compound & space group & case & method & remark & result & experiment \\
\hline
Al$_{0.25}$Ga$_{0.75}$As$_{0.625}$P$_{0.375}$–Al$_{0.375}$Ga$_{0.625}$As heterointerface, (001) orientation, at the in-plane lattice constant of Al$_{0.375}$Ga$_{0.625}$As & - & - & HSE06 with spin–orbit coupling & - & electron barrier from the first layer into the second 0.000849 eV; hole barrier from the first layer into the second -0.0283 eV; calculated first layer's gap 1.83 eV; calculated second layer's gap 1.81 eV & - \\
GaAuI$_{4}$ & I$\bar{4}$ & on the lattice of AgGaI4 & GW (G₀W₀@r²SCAN) & - & calculated smallest direct gap 3.463 eV & - \\
Ir$_{3}$TaCa$_{2}$ & P6$_{3}$/mmc & - & r²SCAN & - & elastic constant (C11) 265 GPa; elastic constant (C12) 91.8 GPa; elastic constant (C13) 119 GPa; elastic constant (C33) 264 GPa; elastic constant (C44) 41.1 GPa & - \\
Sn$_{3}$Sc$_{9}$C$_{2}$ & P$\bar{3}$m1 & - & r²SCAN & - & states at the Fermi level 0.69 per eV per atom & - \\
Cu$_{2}$Ir & C2/m & - & r²SCAN & metallic, and in good metals electrons carry most of the heat & bulk over shear modulus 2.68; longitudinal sound speed 4.77 km/s; transverse sound speed 2.38 km/s; mean sound speed 2.67 km/s; Debye temperature 342 K; minimum lattice thermal conductivity 0.98 W/(m K) & - \\
inverse spinel Al$_{2}$NiO$_{4}$ & P4$_{1}$22 & at 600 K & r²SCAN+U & - & frequency below which heat is carried in 100 nm grains (50%) 125 cm-1; frequency below which heat is carried in 100 nm grains (90%) 302 cm-1 & - \\
ReDy$_{2}$B$_{6}$ & Pbam & - & r²SCAN & - & field gradient Vzz (Re) 10.5 ×10²¹ V/m²; field gradient's asymmetry (Re) 0.30; quadrupole coupling size (Re) 495 MHz; highest NQR line (Re) 146 MHz & - \\
FeSi-type CrSi & - & - & r²SCAN+D4 & - & volume 12 Å³ per atom & volume = 12.33 Å³/atom (diffraction) \\
CuRh$_{4}$Hf$_{5}$ & P4/mmm & - & r²SCAN & - & energy of formation -0.7 eV per atom & - \\
Eu2VMoO8 & I-4 & - & r²SCAN & - & energy of formation -2.9 eV per atom & - \\
TaNbAu & P21/m & - & r²SCAN & - & energy of formation -0.1 eV per atom & - \\
CrCoRuGe & F-43m & - & r²SCAN & - & volume 13 Å³ per atom & - \\
In2PbGeTe2 & Cm & +3% biaxial strain in the (001) plane, other dimensions held & rVV10 & - & lowest optical phonon at the zone centre (negative if imaginary) 24.20 cm⁻¹ & - \\
IrTa & Cmmm & on the lattice of VIr & HSE12s & - & lowest optical phonon at the zone centre (negative if imaginary) 126.8 cm⁻¹ & - \\
Pd$_{5}$Ba$_{2}$Ge$_{4}$ & Cmce & - & r²SCAN & - & resistivity times mean free path along worst axis 49.0 ×10⁻¹⁶ Ω m² & - \\
CsLi2N & P1 & - & r²SCAN & - & volume 21 Å³ per atom & - \\